Calculated properties

rock-salt rubidium hydride (RbH) (No. 225) was studied in r2SCAN+rVV10, where its isochoric heat capacity (50 K) equals 19.0 J/(mol K), its isochoric heat capacity (100 K) equals 23.8 J/(mol K), its isochoric heat capacity (200 K) equals 31.6 J/(mol K), its isochoric heat capacity (298 K) equals 38.2 J/(mol K), its isochoric heat capacity (600 K) equals 46.2 J/(mol K) and its isochoric heat capacity (1000 K) equals 48.4 J/(mol K).

SrBe2N2 (No. 140) was studied in r2SCAN, where its isochoric heat capacity (50 K) equals 11.0 J/(mol K), its isochoric heat capacity (100 K) equals 30.5 J/(mol K), its isochoric heat capacity (200 K) equals 57.0 J/(mol K), its isochoric heat capacity (298 K) equals 77.5 J/(mol K), its isochoric heat capacity (600 K) equals 107.0 J/(mol K) and its isochoric heat capacity (1000 K) equals 117.5 J/(mol K).

Within r2SCAN+rVV10, BaCl2 (P-62m) is found to have an isochoric heat capacity (50 K) of 31.8 J/(mol K), an isochoric heat capacity (100 K) of 56.4 J/(mol K), an isochoric heat capacity (200 K) of 69.3 J/(mol K), an isochoric heat capacity (298 K) of 72.3 J/(mol K), an isochoric heat capacity (600 K) of 74.1 J/(mol K) and an isochoric heat capacity (1000 K) of 74.7 J/(mol K). When BaCl2 (Pnma) is measured, the heat capacity is 75.1 J/(mol K) (298.15 K).

CaSnS3 (No. 148) was studied in r2SCAN, where its isochoric heat capacity (50 K) equals 28.0 J/(mol K), its isochoric heat capacity (100 K) equals 68.0 J/(mol K), its isochoric heat capacity (200 K) equals 103.5 J/(mol K), its isochoric heat capacity (298 K) equals 114.5 J/(mol K), its isochoric heat capacity (600 K) equals 122.0 J/(mol K) and its isochoric heat capacity (1000 K) equals 123.5 J/(mol K).

Within r2SCAN+rVV10, BaSn2S5 (Pccn) is found to have an isochoric heat capacity (50 K) of 58.4 J/(mol K), an isochoric heat capacity (100 K) of 115.2 J/(mol K), an isochoric heat capacity (200 K) of 166.4 J/(mol K), an isochoric heat capacity (298 K) of 183.2 J/(mol K), an isochoric heat capacity (600 K) of 195.2 J/(mol K) and an isochoric heat capacity (1000 K) of 197.6 J/(mol K).

Within r2SCAN, BaMg2V2O8 (R-3) is found to have an isochoric heat capacity (50 K) of 36 J/(mol K), an isochoric heat capacity (100 K) of 99 J/(mol K), an isochoric heat capacity (200 K) of 188 J/(mol K), an isochoric heat capacity (298 K) of 238 J/(mol K), an isochoric heat capacity (600 K) of 295 J/(mol K) and an isochoric heat capacity (1000 K) of 312 J/(mol K).

Within r2SCAN, BaSc2Si3O10 (No. 11) is found to have an isochoric heat capacity (50 K) of 35 J/(mol K), an isochoric heat capacity (100 K) of 102 J/(mol K), an isochoric heat capacity (200 K) of 206 J/(mol K), an isochoric heat capacity (298 K) of 269 J/(mol K), an isochoric heat capacity (600 K) of 350 J/(mol K) and an isochoric heat capacity (1000 K) of 379 J/(mol K).

Co5RhO8 (No. 166) was studied in r2SCAN+U, where its isochoric heat capacity (50 K) equals 18 J/(mol K), its isochoric heat capacity (100 K) equals 70 J/(mol K), its isochoric heat capacity (200 K) equals 176 J/(mol K), its isochoric heat capacity (298 K) equals 245 J/(mol K), its isochoric heat capacity (600 K) equals 316 J/(mol K) and its isochoric heat capacity (1000 K) equals 337 J/(mol K).

Within r2SCAN+rVV10, Ba2Ag2HfSe5 (No. 12) is found to have an isochoric heat capacity (50 K) of 124 J/(mol K), an isochoric heat capacity (100 K) of 199 J/(mol K), an isochoric heat capacity (200 K) of 235 J/(mol K), an isochoric heat capacity (298 K) of 243 J/(mol K), an isochoric heat capacity (600 K) of 248 J/(mol K) and an isochoric heat capacity (1000 K) of 249 J/(mol K).

Nd2Co(SO4)2(TeO3)2 (P-1) was studied in r2SCAN+U, where its isochoric heat capacity (50 K) equals 82 J/(mol K), its isochoric heat capacity (100 K) equals 183 J/(mol K), its isochoric heat capacity (200 K) equals 302 J/(mol K), its isochoric heat capacity (298 K) equals 372 J/(mol K), its isochoric heat capacity (600 K) equals 466 J/(mol K) and its isochoric heat capacity (1000 K) equals 500 J/(mol K).

Tb2Ru2O7 (Fd-3m) was studied in r2SCAN, where its isochoric heat capacity (50 K) equals 33 J/(mol K), its isochoric heat capacity (100 K) equals 86 J/(mol K), its isochoric heat capacity (200 K) equals 168 J/(mol K), its isochoric heat capacity (298 K) equals 212 J/(mol K), its isochoric heat capacity (600 K) equals 255 J/(mol K) and its isochoric heat capacity (1000 K) equals 267 J/(mol K).

chalcopyrite magnesium silicon nitride (MgSiN2) was studied in r2SCAN, where its isochoric heat capacity (50 K) equals 2.4 J/(mol K), its isochoric heat capacity (100 K) equals 13.6 J/(mol K), its isochoric heat capacity (200 K) equals 40.4 J/(mol K), its isochoric heat capacity (298 K) equals 60.0 J/(mol K), its isochoric heat capacity (600 K) equals 86.0 J/(mol K) and its isochoric heat capacity (1000 K) equals 94.4 J/(mol K). In experiments on MgSiN2 (Pna21), the heat capacity is 61.72 J/(mol K) (polycrystal, 300 K, adiabatic calorimetry).

Mg4VO5 (No. 87) was studied in r2SCAN+U, where its isochoric heat capacity (50 K) equals 5 J/(mol K), its isochoric heat capacity (100 K) equals 44 J/(mol K), its isochoric heat capacity (200 K) equals 137 J/(mol K), its isochoric heat capacity (298 K) equals 186 J/(mol K), its isochoric heat capacity (600 K) equals 231 J/(mol K) and its isochoric heat capacity (1000 K) equals 243 J/(mol K).

Within r2SCAN+rVV10, SrIn2Se2S2 (Cccm) is found to have an isochoric heat capacity (50 K) of 64.4 J/(mol K), an isochoric heat capacity (100 K) of 116.9 J/(mol K), an isochoric heat capacity (200 K) of 154.0 J/(mol K), an isochoric heat capacity (298 K) of 164.5 J/(mol K), an isochoric heat capacity (600 K) of 172.2 J/(mol K) and an isochoric heat capacity (1000 K) of 173.6 J/(mol K).

BaZrGe2O7 (No. 5) was studied in r2SCAN, where its isochoric heat capacity (50 K) equals 36 J/(mol K), its isochoric heat capacity (100 K) equals 94 J/(mol K), its isochoric heat capacity (200 K) equals 167 J/(mol K), its isochoric heat capacity (298 K) equals 207 J/(mol K), its isochoric heat capacity (600 K) equals 252 J/(mol K) and its isochoric heat capacity (1000 K) equals 265 J/(mol K).

FeON (No. 139) was studied in r2SCAN, where its isochoric heat capacity (50 K) equals 6.6 J/(mol K), its isochoric heat capacity (100 K) equals 24.0 J/(mol K), its isochoric heat capacity (200 K) equals 48.6 J/(mol K), its isochoric heat capacity (298 K) equals 58.8 J/(mol K), its isochoric heat capacity (600 K) equals 68.1 J/(mol K) and its isochoric heat capacity (1000 K) equals 71.7 J/(mol K).

Within r2SCAN, Sc2Zr5O13 (No. 146) is found to have an isochoric heat capacity (50 K) of 40 J/(mol K), an isochoric heat capacity (100 K) of 136 J/(mol K), an isochoric heat capacity (200 K) of 294 J/(mol K), an isochoric heat capacity (298 K) of 378 J/(mol K), an isochoric heat capacity (600 K) of 462 J/(mol K) and an isochoric heat capacity (1000 K) of 484 J/(mol K).

Within r2SCAN, MgZn2F6 (No. 136) is found to have an isochoric heat capacity (50 K) of 28.8 J/(mol K), an isochoric heat capacity (100 K) of 86.4 J/(mol K), an isochoric heat capacity (200 K) of 159.3 J/(mol K), an isochoric heat capacity (298 K) of 189.9 J/(mol K), an isochoric heat capacity (600 K) of 215.1 J/(mol K) and an isochoric heat capacity (1000 K) of 220.5 J/(mol K).

layered LiRhO2 was studied in r2SCAN, where its isochoric heat capacity (50 K) equals 6.4 J/(mol K), its isochoric heat capacity (100 K) equals 25.2 J/(mol K), its isochoric heat capacity (200 K) equals 59.2 J/(mol K), its isochoric heat capacity (298 K) equals 76.8 J/(mol K), its isochoric heat capacity (600 K) equals 93.2 J/(mol K) and its isochoric heat capacity (1000 K) equals 97.2 J/(mol K).

Gd2TeS2 (No. 164) was studied in r2SCAN+rVV10, where its isochoric heat capacity (50 K) equals 47.0 J/(mol K), its isochoric heat capacity (100 K) equals 83.0 J/(mol K), its isochoric heat capacity (200 K) equals 110.0 J/(mol K), its isochoric heat capacity (298 K) equals 117.5 J/(mol K), its isochoric heat capacity (600 K) equals 123.0 J/(mol K) and its isochoric heat capacity (1000 K) equals 124.0 J/(mol K).

Within r2SCAN, NiAs-type titanium monoantimonide (TiSb) is found to have an isochoric heat capacity (50 K) of 14.4 J/(mol K), an isochoric heat capacity (100 K) of 31.8 J/(mol K), an isochoric heat capacity (200 K) of 43.8 J/(mol K), an isochoric heat capacity (298 K) of 47.0 J/(mol K), an isochoric heat capacity (600 K) of 49.2 J/(mol K) and an isochoric heat capacity (1000 K) of 49.6 J/(mol K).

Within r2SCAN, TlLu(CO3)2 (No. 15) is found to have an isochoric heat capacity (50 K) of 57 J/(mol K), an isochoric heat capacity (100 K) of 100 J/(mol K), an isochoric heat capacity (200 K) of 139 J/(mol K), an isochoric heat capacity (298 K) of 163 J/(mol K), an isochoric heat capacity (600 K) of 208 J/(mol K) and an isochoric heat capacity (1000 K) of 231 J/(mol K).

Within r2SCAN, zirconium tetrafluoride (ZrF4) (No. 2) is found to have an isochoric heat capacity (50 K) of 15.0 J/(mol K), an isochoric heat capacity (100 K) of 44.5 J/(mol K), an isochoric heat capacity (200 K) of 84.5 J/(mol K), an isochoric heat capacity (298 K) of 102.0 J/(mol K), an isochoric heat capacity (600 K) of 118.0 J/(mol K) and an isochoric heat capacity (1000 K) of 122.5 J/(mol K). When ZrF4 (C2/c) is measured, the heat capacity is 103.7 J/(mol K) (298.15 K, evaluated compilation).

Ra2H2Te (No. 139) was studied in r2SCAN+rVV10, where its isochoric heat capacity (50 K) equals 55.0 J/(mol K), its isochoric heat capacity (100 K) equals 69.0 J/(mol K), its isochoric heat capacity (200 K) equals 80.0 J/(mol K), its isochoric heat capacity (298 K) equals 92.5 J/(mol K), its isochoric heat capacity (600 K) equals 113.0 J/(mol K) and its isochoric heat capacity (1000 K) equals 120.0 J/(mol K).